First-principles data

[HISS] Hf3RhCo2Al3 [P31m, No. 157], neutral Hf vacancy (VHf), 27-atom host supercell: density of electronic states g(E) within roughly 0.4 eV on either side of the Fermi level = 0.412 states/eV per atom
[DFT-r2SCAN] Ba5SbI4(121) slab [I4/m, No. 87]: E_vac − EF = 2.45 eV
[r2SCAN+rVV10] Cd3Nb6O11 [P-3m1, No. 164]: D_calc = 6.92 g/cm3, formation energy with respect to competing phases = 160 meV per atom, cohesive energy = 6.00 eV atom⁻¹
[r2SCAN shifted to the HSE06 gap] Na2ScInS4 [P2/m, No. 10]: calculated offset of the absorption onset above the band gap = 0.47 eV, direct-transition absorption onset at α = 10 × 10⁴ cm⁻¹ = 3.29 eV, α_dir(589 nm) = 0.00 per μm, photovoltaic efficiency limit of a 0.5 μm film from direct optical transitions = 5.7 %
[r2SCAN with HSE06 band edges] Sm2O2(CN2) [P-3m1, No. 164], O vacancy (VO) (remark: further charges may be stable): luminescence band width at 300 K for capture of a hole by the defect with charge +1 = 0.61 eV
[DFT-r2SCAN] Rh2CoGa [P4/mmm, No. 123]: net magnetic moment μ = 0.80 μB per atom
[r2SCAN+rVV10] C15H11NS [Cmc21]: magnitude of CQ(S) = 39.3 MHz, position of the highest-frequency peak in the sulfur NQR spectrum = 21.3 MHz
[DFT-r2SCAN] cubic tin dioxide [Pa-3, No. 205]: incompressibility = 229 GPa [lab value: bulk modulus = 307 GPa (powder, diamond-anvil X-ray diffraction)]